Calculated properties

Q: What does r²SCAN+rVV10 give for BaSr2Ge3S9 (P-1)?
A: The bulk over shear modulus is 1.55, the longitudinal sound speed is 3.88 km/s, the transverse sound speed is 2.28 km/s, the mean sound speed is 2.53 km/s, the Debye temperature is 255 K and the minimum lattice thermal conductivity is 0.54 W/(m K).

Task: estimate the r²SCAN+rVV10 result for tetragonal Mn2Au (001)/cubic CaTe (100).
Answer: shortest distance across 3.33 Å and interface dipole 1.36 eV

Task: estimate the r²SCAN + spin-orbit coupling result for L21 Co2HfSi.
Answer: orbital moments (spins along a, Co) 0.043 μB and orbital moments (spins along a, Hf) -0.007 μB

Task: estimate the PBEsol+DMFT result for the (110) surface of HfMnIr2 intermetallic (Fm-3m, #225) (4.4 Å film).
Answer: largest lasting moment of a d shell in the paramagnet 4.042 μB and largest instantaneous moment of a d shell 4.135 μB

Task: estimate the r2SCAN result for RaCa2O3 (P-3m1).
Answer: volume 16.7 Å³/atom

Q: What does HSE06 give for Be4SeTe3(001) (P-4m2, #115) (terminated by half a layer of Be over Te, Be and Se, from the bulk band edges)?
A: The surface ionization energy is 5.43 eV.

Task: estimate the r²SCAN+rVV10 result for AsIn3Se6 (P-1, #2).
Answer: elastic constant (C44) 15.8 GPa, elastic constant (C55) 15.1 GPa, elastic constant (C66) 4.7 GPa, elastic constant (C14) 0.0 GPa, elastic constant (C15) -0.4 GPa and elastic constant (C16) -2.6 GPa

Task: estimate the r2SCAN result for SrPd3Bi2 (C2/m).
Answer: mean Bader basin volume (Sr) 19.3 Å³, mean Bader basin volume (Pd) 21.1 Å³ and mean Bader basin volume (Bi) 27.2 Å³

Task: estimate the r2SCAN result for HfNb3 intermetallic (Immm, #71).
Answer: mean Bader basin volume (Hf) 17.0 Å³ and mean Bader basin volume (Nb) 19.6 Å³

Q: What does PBEsol give for Pb5Se3Te2 (Immm, #71) (at 4 GPa)?
A: The volume is 28.3 Å³/atom.

Q: What does r²SCAN+U give for Ti2O3 (Cc)?
A: The formation energy is -3.08 eV/atom.
In the lab, Ti2O3 (R-3c) shows a formation enthalpy of -1521 kJ/mol (298 K, Kubaschewski thermochemical tables).

Q: What does rSCAN give for CN (Pnnm, #58) (at 4 GPa)?
A: The computed band gap is 4.27 eV.